Simulation summary

K3TeF (Pm-3m) was studied in DFT-PBEsol, where its volume equals 28 Å³/atom.
Within r²SCAN+rVV10, orthorhombic CmSBr (Pmmn) is found to have a volume of 30 Å³/atom.
monoclinic Mn4AlSnBi3 intermetallic (Cm) was studied in DFT-r2SCAN, where its volume equals 23 Å³/atom.
tetragonal Sr4GeSe5 (I4) was studied in DFT-r2SCAN, where its volume equals 30 Å³/atom.
Measurements on unstrained TaPt2 (Cmcm) find a volume of 15.90 Å³/atom (diffraction). Within optB88-vdW, TaPt2 (Cmcm) (-0.75% uniaxial strain along [100]) is found to have a volume of 16 Å³/atom.
monoclinic rubidium copper rhodium chloride (RbCuRhCl6) (C2) was studied in r²SCAN+rVV10, where its volume equals 27 Å³/atom.
Within DFT-r2SCAN, Lu3Ga5 (Pnma) is found to have a volume of 20 Å³/atom.
trigonal lithium europium palladium arsenide (LiEuPd2As2) (P-3m1) was studied in DFT-r2SCAN, where its volume equals 18 Å³/atom.
Within DFT-r2SCAN, triclinic lanthanum plutonium nitride (LaPuN3) (P-1) is found to have a volume of 15 Å³/atom.
Within r²SCAN+rVV10, a random alloy of AgAlTeS (I-42d) is found to have a volume of 25 Å³/atom.
Within DFT-r2SCAN, tetragonal thorium magnesium carbide (ThMgC) (P4/nmm) is found to have a volume of 20 Å³/atom.
Within DFT-HSE06, CoGaAl2 (Cmcm) (-3% biaxial strain in the (010) plane) is found to have a volume of 13 Å³/atom.
Within DFT-r2SCAN, orthorhombic Na5C8S2 (Amm2) (spin-unpolarized) is found to have a volume of 16 Å³/atom.
Within DFT-PBEsol, monoclinic Pd2La8Se2S3O (C2/m) (under 1.5 GPa) is found to have a volume of 24 Å³/atom.
tetragonal copper magnesium oxide (CuMg4O5) (I4/mmm) was studied in DFT-r2SCAN, where its volume equals 9 Å³/atom.
As measured, Na2S2 (R-3m) has a volume of 26.23 Å³/atom (diffraction). alpha-disodium disulfide was studied in DFT-r2SCAN, where its volume equals 22 Å³/atom.
tetragonal calcium tin sulfide (CaSn2S3) (I4/mmm) (+1% axial strain in the [100] direction) was studied in DFT-PBEsol, where its volume equals 24 Å³/atom.
Within GAM, Ag12Al5Sn (P-62m) is found to have a volume of 18 Å³/atom.
Within vdW-DF2, tetragonal ordered Hf0.5Ti1.5MoPt (I4mm) ((110) biaxial strain, ε = -1.2%) is found to have a volume of 17 Å³/atom.
Within DFT-r2SCAN, tetragonal SrNiSn intermetallic (P4/nmm) is found to have a volume of 25 Å³/atom.
Within DFT-r2SCAN, rhombohedral copper titanium nitride (CuTi6N4) (R-3m) is found to have a volume of 11 Å³/atom.
IrGaGe (C2/m) was studied in DFT-r2SCAN, where its volume equals 16 Å³/atom.
tetragonal ordered CaRh2Sb0.5As1.5 (P-4m2) was studied in DFT-r2SCAN, where its volume equals 19 Å³/atom.
Within DFT-PBEsol, trigonal thallium(I) nitrite (P3121) ((0001) biaxial strain, ε = +1.2%) is found to have a volume of 16 Å³/atom.